formula	space group	theory	remark	result	measured
BaErAgS3	C2/m	HSE06 hybrid DFT	4f levels left out	theoretical lowest direct bandgap 1.91 eV	-
MgHfWO6	P42nm	HSE06 hybrid DFT	-	theoretical lowest direct bandgap 3.97 eV; theoretical band gap with SOC 3.92 eV; theoretical smallest same-k valence-to-conduction gap with SOC 3.92 eV	-
ZrCdNa$_{2}$S$_{4}$	P2/m, No. 10	HSE06 hybrid DFT	-	theoretical lowest direct bandgap 1.74 eV; theoretical band gap with SOC 1.65 eV	-
moëloite (Pb$_{6}$Sb$_{6}$S$_{17}$)	-	HSE06 hybrid DFT	-	theoretical lowest direct bandgap 1.58 eV; theoretical band gap with SOC 1.48 eV; theoretical smallest same-k valence-to-conduction gap with SOC 1.48 eV	-
Nb$_{2}$MnO$_{6}$	Pbcn, No. 60	HSE06 hybrid DFT	-	theoretical lowest direct bandgap 3.88 eV	-
TiLi$_{2}$N$_{2}$	P-3m1, No. 164	HSE06 hybrid DFT	-	theoretical lowest direct bandgap 2.60 eV; theoretical band gap with SOC 1.89 eV	-
BaTl$_{2}$Se$_{2}$	R-3m, No. 166	HSE06+D3	-	theoretical lowest direct bandgap 2.06 eV; theoretical band gap with SOC 1.75 eV; mass density 7.28 g/cc; energy relative to competing phases 11 meV/atom	-
rhombohedral perovskite CeBaO$_{3}$	-	HSE06 hybrid DFT	-	theoretical lowest direct bandgap 4.13 eV; theoretical band gap with SOC 3.84 eV; theoretical smallest same-k valence-to-conduction gap with SOC 3.84 eV	CeBaO3 (Pnma): band gap = 4.1 eV (optical absorption); CeBaO3 (perovskite, Pnma): band gap = 3.2 eV
C$_{4}$H$_{8}$BNaO$_{4}$	C2/c, No. 15	HSE06 hybrid DFT	-	theoretical lowest direct bandgap 6.17 eV; theoretical band gap with SOC 6.17 eV	-
C14H12F2N4O4	Cc	HSE06 hybrid DFT	-	theoretical lowest direct bandgap 4.47 eV; theoretical band gap with SOC 4.47 eV	-
PtAgAsS$_{2}$	Cmc2$_{1}$, No. 36	HSE06 hybrid DFT	-	theoretical lowest direct bandgap 1.12 eV; theoretical band gap with SOC 0.69 eV; theoretical smallest same-k valence-to-conduction gap with SOC 1.18 eV	-
In$_{3}$PbNa$_{3}$Br$_{8}$	R-3m, No. 166	HSE06 hybrid DFT	-	theoretical lowest direct bandgap 3.58 eV; theoretical band gap with SOC 2.82 eV; theoretical smallest same-k valence-to-conduction gap with SOC 3.21 eV	-
ordered Cs$_{0.5}$K$_{0.5}$AuSe	Amm2, No. 38	HSE06 hybrid DFT	-	theoretical lowest direct bandgap 2.91 eV; theoretical band gap with SOC 2.44 eV; theoretical smallest same-k valence-to-conduction gap with SOC 2.81 eV	-
N$_{2}$H$_{8}$ReCl$_{6}$	Fm-3m, No. 225	HSE06 hybrid DFT	-	theoretical lowest direct bandgap 2.98 eV	-
PuSr$_{2}$NaO$_{6}$	P2$_{1}$/c, No. 14	HSE06 hybrid DFT	-	theoretical lowest direct bandgap 3.53 eV	-
Ag$_{3}$AsF$_{6}$Br$_{2}$	C2/m, No. 12	HSE06 hybrid DFT	-	theoretical lowest direct bandgap 2.97 eV; theoretical band gap with SOC 2.95 eV	-
B-type Y$_{2}$O$_{3}$	-	HSE06 hybrid DFT	-	theoretical lowest direct bandgap 5.82 eV; theoretical band gap with SOC 5.60 eV	Y2O3 (Ia-3): band gap = 5.6 eV (approximate); Y2O3 (cubic bixbyite, Ia-3): optical gap = 5.71 eV (powder, diffuse reflectance)
Nb$_{2}$Rb$_{3}$Br$_{9}$	P6$_{3}$/mmc, No. 194	HSE06 hybrid DFT	-	theoretical lowest direct bandgap 1.19 eV	-
Hf$_{2}$ZnO$_{5}$	Cc, No. 9	HSE06 hybrid DFT	-	theoretical lowest direct bandgap 5.82 eV; theoretical band gap with SOC 5.78 eV	-
Rb3CuO2	P21/c	HSE06 hybrid DFT	-	theoretical lowest direct bandgap 3.00 eV; theoretical band gap with SOC 3.00 eV; mass density 4.06 g/cc; energy relative to competing phases -75 meV/atom	-
Ca4Al2Si2O11	C2	HSE06 hybrid DFT	-	theoretical lowest direct bandgap 6.62 eV	-
TiCs$_{2}$I$_{5}$	I4mm, No. 107	HSE06 hybrid DFT	-	theoretical lowest direct bandgap 2.66 eV; theoretical band gap with SOC 2.56 eV	-
C$_{16}$H$_{13}$FO$_{2}$S	P-1, No. 2	r2SCAN+rVV10	-	theoretical lowest direct bandgap 2.87 eV	-
PaMg$_{2}$K$_{3}$O$_{6}$	C2/m, No. 12	r2SCAN meta-GGA	-	theoretical lowest direct bandgap 3.78 eV; theoretical band gap with SOC 3.49 eV	-